Simulation summary

Calculations on Ba2PtCuAl4 [Amm2, no. 38] with r²SCAN yield a stiffness matrix element C44 of 20.8 GPa, a stiffness matrix element C55 of 24.0 GPa and a stiffness matrix element C66 of 55.4 GPa.

Calculations on a-SiBN (atomic ratio Si:B:N = 79:10:11, mass density 2.330 g cm⁻³) with r2SCAN+rVV10 (remark: a learned potential made the glass; this method failed its lab check; its conductivities tend to be low) yield an Allen–Feldman thermal conductivity κAF at T = 600 K of 0.818 W/m·K.

With r2SCAN with hybrid band edges, we obtain for amorphous In0.6Al0.4O1.5 on GaN (remark: a learned potential made the glass; this method failed a lab check: barrier for electrons) a conduction band offset of In0.6Al0.4O1.5 with respect to GaN of -0.474 eV.

Calculations on Nb3NiSi3 [C2/m, no. 12] with r²SCAN yield a reflectivity at 450 nm of 47 %, a reflectivity at 550 nm of 50 %, a reflectivity at 633 nm of 52 % and a reflectivity at 650 nm of 53 %.

Calculations on valence-band holes in AgGaTe2 (silver gallium telluride) [I-42d, no. 122] with HSE06 + spin-orbit coupling yield a maximum S²σ/τ at 300 K for abs(S) ≥ 100 μV/K of 4.6 ×10¹⁰ W/(m K² s).

With r²SCAN, we obtain for B11 ZrAg a highest phonon energy ħω_max of 27 meV.

Calculations on Y3Pd4 [R-3] with r²SCAN yield a mean net atomic charge of Y from Bader analysis of 1.71 e and a mean net atomic charge of Pd from Bader analysis of -1.28 e.

With BEEF-vdW, on RPBE's structures, we obtain for a FeCoGa(0001) slab [P-3m1, no. 164] an energy of adsorption Ead of oxygen at the BEEF-vdW level of -0.17 eV.

Calculations on NaTm(SO4)2 [P21/m] with r²SCAN yield a B/G of 1.74, a longitudinal wave velocity of 4.18 km/s, a transverse sound velocity of 2.38 km/s, a mean sound velocity vm of 2.65 km/s, a Debye temperature of 340 K and a κL,min of 0.93 W/m·K.

Calculations on CsErSiS4 [P2_12_12_1, no. 19] with r2SCAN+rVV10 yield a shear modulus of elasticity of 15.5 GPa, a Young's modulus of elasticity of 39.7 GPa, a Poisson coefficient of 0.28, a crystal density of 4.16 g/cm^3, a bulk modulus −V(∂P/∂V) of 29.1 GPa and an elastic anisotropy index Aᵁ of 1.5. When CsErSiS4 (phase not stated) is measured, the density is 4.085 g/cm³ (X-ray density, orthorhombic).

With r²SCAN, we obtain for Ag3Al5 [Cm, no. 8] an ε2 at 0.5 eV excluding the intraband (Drude) term of 139, an ε2 at 0.75 eV excluding the intraband (Drude) term of 133, an ε2 at 1 eV excluding the intraband (Drude) term of 90, an ε2 at 1.25 eV excluding the intraband (Drude) term of 59, an ε2 at 1.5 eV excluding the intraband (Drude) term of 45 and an ε2 at 2 eV excluding the intraband (Drude) term of 28.

Calculations on Fe2Al5 [P6_3/mmc, no. 194] with r²SCAN yield a number of electrons in occupied 3d states per Fe atom of 7.1, a DOS-weighted average of E − EF over occupied Fe 3d states of -2.17 eV, a number of electrons in occupied 3p states per Al atom of 2.2 and a DOS-weighted average of E − EF over occupied Al 3p states of -4.21 eV.

With HSE06, we obtain for MgSiAsP [I2_12_12_1, no. 24] a computed band-gap energy of 1.85 eV.

Calculations on CoIn2Se4 [I-4, no. 82] with r2SCAN+rVV10 yield a net magnetization of 0.00 μ_B/atom.

Calculations on Tl4S3 [P21/c] with r2SCAN+rVV10 yield a ∂Eg/∂p of -44.4 meV/GPa, a computed band gap volume deformation potential of 1.21 eV, a computed change in the smallest direct energy gap per unit volumetric strain of 1.14 eV and a bulk modulus −V(∂P/∂V) of 27.3 GPa.

With r²SCAN, we obtain for beta-tellurium trioxide an a-axis lattice constant of 4.936 Å, a cell length c of 13.06 Å, a crystal density of 6.349 g/cm^3, an average nearest-neighbor distance of 1.914 Å, a shortest bond length from O to its first coordination sphere of 1.914 Å and a longest O–X distance (X = first-shell neighbor) of 1.914 Å. Experiment gives it a = 4.9, c = 13.02 Å (powder X-ray diffraction) and a density of 5.07 g/cm³.